Simulation summary

At the r2SCAN+rVV10 level, R-3 Pd20Te7(01-12) on Fm-3m SrF2(110) (remark: this method failed a lab check: work of separation) shows a work per unit area to separate the interface into two free surfaces of 0.499 J/m2.
At the r2SCAN+rVV10 level, As1 N1 P2 Sr6 in P2₁/c, #14 shows an average net Bader charge per Sr atom of 1.37 e, an average net Bader charge per As atom of -2.03 e, an average net Bader charge per P atom of -2.08 e and an average net Bader charge per N atom of -2.05 e.
At the r2SCAN meta-GGA level, the 119Sn Mössbauer spectrum of Y2SnSi in Amm2 shows a Sn Mössbauer isomer shift with respect to CaSnO₃ or SnO₂ of 1.81 mm/s, a Sn Mössbauer ΔE_Q of 1.21 mm/s, an EFG V_zz (Sn) of -14.3 ×10²¹ V/m² and a Sn quadrupolar asymmetry parameter η_Q of 0.35.
At the r2SCAN meta-GGA level, In6 Mo1 O12 in R3̄, #148 shows a strongest IR peak position of 288 1/cm, a band strength A of the most intense IR absorption of 4952 km/mol, an IR intensity summed over all modes of 21068 km/mol and a largest ω_LO among the polar modes of 695 1/cm.
At the optB88-vdW level, HfZrGe2As2 in P4mm shows a lowest zone-center optical phonon frequency (negative if imaginary) of 81.88 1/cm.
According to HSE06 with spin–orbit coupling, CB electrons in Pb2 Se5 in P1, #1 has a S (900 K, doping 1e+18 cm⁻³) of -264 μV K⁻¹, a S (900 K, doping 1e+19 cm⁻³) of -415 μV K⁻¹, a S (900 K, doping 1e+20 cm⁻³) of -262 μV K⁻¹ and a S (900 K, doping 1e+21 cm⁻³) of -81 μV K⁻¹.
At the r2SCAN meta-GGA level, Ca1 Ni1 Rh1 Si2 in I4̄m2, #119 shows a nearest-neighbour bond length d(Ni–Si) of 2.35 Å, a nearest-neighbour bond length d(Rh–Si) of 2.35 Å and a nearest-neighbour bond length d(Ca–Si) of 3.08 Å.
At the r2SCAN+rVV10 level, Am2 Cl6 Rb1 in P3̄1m, #162 shows a magnetization M of 1.44 μB/atom.
At the HSE06 hybrid DFT level, the (010) facet of Ge1 S3 Si1 in P2₁/c, #14 (top layer S, then Ge, from the bulk band edges) shows a surface electron affinity of 3.77 eV.
According to r2SCAN shifted to the HSE06 gap, ordered K₀.₅Na₀.₅SnF₃ in R3, #146 has a threshold energy for direct absorption of 1 per micrometer of 5.16 eV, a calculated absorption edge offset above E_g of 0.08 eV, a threshold energy for direct absorption of 10 per micrometer of 5.54 eV, an α at 589 nm (direct transitions only) of 0.00 per μm and a maximum theoretical PV efficiency for a 0.5-micrometer-thick absorber (direct absorption only) of 0.0 %.
At the r2SCAN+U level, double perovskite Ba₂CoMoO₆ shows an AFM ordering temperature (T_N) of 26 K, a mean-field ordering temperature of 35 K, a Weiss constant θ of -39 K and a magnon band width of 6.3 meV.
According to r2SCAN meta-GGA, Mn2CuSn2 in Pmma has an average net Bader charge per Mn atom of 0.36 e, an average net Bader charge per Cu atom of -0.20 e and an average net Bader charge per Sn atom of -0.26 e.
According to r2SCAN meta-GGA, In1 Mg2 Rh2 Sc5 in P4/mbm, #127 has an occupation n_3d per Sc atom of 1.8, an E_F-referenced center of mass of the occupied Sc 3d partial DOS of -1.67 eV, an occupation n_4d per Rh atom of 8.5, an E_F-referenced center of mass of the occupied Rh 4d partial DOS of -2.85 eV, an occupation n_5s per In atom of 1.3 and an E_F-referenced center of mass of the occupied In 5s partial DOS of -5.76 eV.
At the HSE06 hybrid DFT level, S incorporated on the N sublattice in CdCON₂H₄Cl₂ in P1̄, #2 shows a charge-state transition level (+/-) referenced to the VBM of 3.36 eV and a charge-state transition level (+/-) under the CBM of 1.89 eV.
According to DFT (PBEsol), Al1 B4 N3 P2 in Cm, #8 has a lowest zone-center optical phonon frequency (negative if imaginary) of 101.0 1/cm.
According to MACE-MPA-0 (machine-learned potential), ordered Ta₀.₁₂₅Nb₀.₈₇₅ in P4/mmm, #123 has a C11 of 171.4 GPa, a C12 of 192.3 GPa, a C13 of 127.9 GPa, a C33 of 232.7 GPa and a C44 of -10.00 GPa.
At the r2SCAN+U level, La1 O6 Ti1 U1 in P3̄1c, #163 shows a hole effective mass along [001] of 48 m_0.
At the r2SCAN with HSE06 band edges level, O incorporated on the P sublattice in In2 P4 Sn1 Zn1 in I4̄2m, #121 shows a charge-state transition level (+/-) referenced to the VBM of 0.99 eV and a charge-state transition level (+/-) under the CBM of 0.47 eV.
At the AM05 level, antiperovskite Sr₃SnO in Pm3̄m, #221 (uniaxial [001] strain of +1.6%, laterally clamped) shows a lowest zone-center optical phonon frequency (negative if imaginary) of 79.54 1/cm.
At the DFT (PBEsol) level, YGeTe in P4/nmm shows a lowest zone-center optical phonon frequency (negative if imaginary) of 66.10 1/cm, a phonon-induced electrical resistivity parallel to the basal plane at 300 K of 40.19 micro-ohm cm, a phonon-limited electrical resistivity ρ_c at 300 K of 86.16 micro-ohm cm, a λ_e-ph of 0.926 and an electronic mean free path at T = 300 K of 3.167 nm.
At the r2SCAN meta-GGA level, In3 Sc2 in P4/m, #83 shows a bulk modulus B of 69 GPa.
According to r2SCAN+rVV10, perfluoropentacene (C₂₂F₁₄) has an average Bader volume of C of 8.1 Å^3 and an average Bader volume of F of 13.8 Å^3.
According to r2SCAN+U, Li3 Ni1 O8 P2 in C2/m, #12 has an average net Bader charge per Li atom of 0.91 e, an average net Bader charge per Ni atom of 1.51 e, an average net Bader charge per P atom of 3.87 e and an average net Bader charge per O atom of -1.50 e.
At the r2SCAN meta-GGA level, F6 Ir1 Pd1 in P3̄1c, #163 shows an EFG V_zz (F) of 18.4 ×10²¹ V/m² and a F quadrupolar asymmetry parameter η_Q of 0.35.
At the r2SCAN with spin–orbit coupling level, holes in Ti3GaC2 in P63/mmc (remark: The undoped crystal's own electrons and holes change the coefficient by 10 μV/K or more up to 10²¹ per cm³ at 300 K, up to 10²¹ at 600 K and up to 10²¹ at 900 K, and the second set's often at heavier doping and lower temperature too. Those values hang on the overlap, and on giving electrons and holes the same relaxation time. r2SCAN can close a real gap. HSE06 gives these bands no gap) shows a S (900 K, doping 1e+18 cm⁻³) of 26 μV K⁻¹, a S (900 K, doping 1e+19 cm⁻³) of 26 μV K⁻¹, a S (900 K, doping 1e+20 cm⁻³) of 26 μV K⁻¹ and a S (900 K, doping 1e+21 cm⁻³) of 25 μV K⁻¹.
At the an estimate of Ce³⁺'s light (PBEsol ΔSCF and a learned potential's force constants) level, GdLuO3 in R-3 shows an estimated Stokes shift of the Ce³⁺ emission of 0.51 eV and an estimated FWHM of each of the two Ce³⁺ emission bands at 300 K of 294 meV.
According to r2SCAN with spin–orbit coupling, Ca6 O8 Ti1 in Fm3̄m, #225 has a linear spin-splitting coefficient of the conduction band of 0.00 eV Å.
At the r2SCAN+rVV10 with HSE06 band edges level, vanadium incorporated on the Zn sublattice in Cs1 Te3 Tm1 Zn1 in Cmcm, #63 (under the most favorable growth conditions for the defect) shows a formation energy (E_F = E_g/2) of 0.72 eV.
At the r2SCAN+rVV10 level, C8H6O4 in P-1 (at 2 GPa) shows a V/N of 8.3 A^3/atom. In experiments on C8H6O4 (P-1) at ambient pressure, the volume is 9.85 Å³/atom (298 K, diffraction).
At the DFT (PBEsol) level, germanium in Pbam, #55 shows a lowest zone-center optical phonon frequency (negative if imaginary) of 48.51 1/cm, a directionally averaged lattice thermal conductivity κ_L at 300 K of 18.50 W m-1 K-1 and an average lattice thermal conductivity of the isotopically pure crystal at 300 K of 19.61 W m-1 K-1. Experimentally, Ge (Fd-3m) has a thermal conductivity of 63 W/(m K) (300 K, lattice part).
At the r2SCAN meta-GGA level, ZrSn2 in Fddd shows a DOS at the Fermi level of 0.34 per eV per atom.
According to rMS-RPBEl, Mo incorporated on the W sublattice (site 1 of 3) in Nb1 Se6 Te2 W3 in Pm, #6 (1 out of 6) has a density of electronic states g(E) within roughly 0.4 eV on either side of the Fermi level of 0.308 states/eV per atom.